Computed values

La6CuPdAl6Si4 (P-62m)
functional: PET-MAD-S 1.6 (machine-learned potential)
E_f: -0.66 eV per atom

ZnInSnSe4 (Imma)
functional: HSE06
computed band gap Eg: 0.00 eV

bixbyite In2O3, interstitial Si (Si(i)) diffusion, 4+ charge state
functional: r²SCAN
three-dimensional migration energy: 2.34 eV

interstitial Cl at the TiSi(111)/Si(001) interface, at a coverage of 1.12 × 10¹⁴ atoms cm⁻²
functional: HSE06
remark: another sort of site lies lower; a lone dopant may differ; an idealized interface; the same calculation in r2SCAN failed its lab check
energy change on moving from the main interface site to an interstitial site in the bulk of silicon: 3.10 eV
relative energy of the interface interstitial (main interface site as zero): 0.00 eV
relative total energy with the impurity replacing an interfacial Si atom, main interface site as zero: -0.37 eV
energy of the interstitial configuration in the interior of the TiSi layer, measured from the primary interface site: 4.95 eV

Tb2Ti2O5S2 (I4/mmm), at 600 K
functional: r²SCAN
κ_lat: 3.6 W/m·K
lattice thermal conductivity κ_pure of isotopically pure material: 3.6 W/m·K
lattice thermal conductivity κL for 100 nm grains: 2.9 W/m·K
lattice contribution to the thermal diffusivity: 1.4 mm²/s
ρc_v: 2.62 MJ/(m³ K)
heat-capacity-weighted relative anharmonic linewidth (% of phonon frequency): 6.9

C5H5NO3S (P21/c), at 3 GPa
functional: rVV10
V/N: 8.7 Å³ per atom
experiment: C5H5NO3S (P21/c) at ambient pressure: volume 10.26 Å³/atom (298 K, diffraction)

NiCr2GeO6 (R3)
functional: r2SCAN+U
remark: without LO-TO splitting
maximum zone-center phonon frequency (no LO-TO splitting): 686 1/cm

R-3m Ba2NF(0001) on Fm-3m PbF2(111)
functional: r2SCAN+rVV10 with HSE06 band edges
ΔEv (Ba2NF relative to PbF2): 4.00 eV
ΔEc (Ba2NF relative to PbF2): 0.415 eV

AgCd3Cl8 (C2/m)
functional: r2SCAN+rVV10
total magnetic moment per atom: 0.00 μ_B/atom

TlCuRhCl6 (C2)
functional: r2SCAN+rVV10
conduction-band effective mass: 4.70 mₑ

HfZr2Ir2In3 (Amm2)
functional: r²SCAN
size of the Zr NMR quadrupolar coupling CQ: 45.1 MHz
highest Zr NQR frequency: 13.3 MHz

C34H32CoN6O6 (P-1)
functional: r2SCAN+rVV10
elastic stiffness constant C24: 7.5 GPa
elastic stiffness constant C25: -5.6 GPa
elastic stiffness constant C26: -3.2 GPa
elastic stiffness constant C34: 7.8 GPa
elastic stiffness constant C35: -10.1 GPa
elastic stiffness constant C36: -10.2 GPa

Na3LiPu2O6 (C2/m)
functional: r²SCAN
energy above the ground-state hull: 35 meV atom⁻¹
crystal binding energy relative to isolated atoms: 4.97 eV per atom
mass density: 6.79 g/cc
ΔHf (incl. SOC): -2.625 eV per atom

K2HgSnPo4 (I-42m)
functional: r2SCAN+rVV10
E_f: -0.54 eV per atom

Sc4PdCu2Ga (R-3m), (11-20) plane strained biaxially by -0.5%
functional: PET-OMAD-S (machine-learned potential)
V/N: 17.1 Å³ per atom

ZrNiAl4 (Cmcm)
functional: r²SCAN
V/N: 15.8 Å³ per atom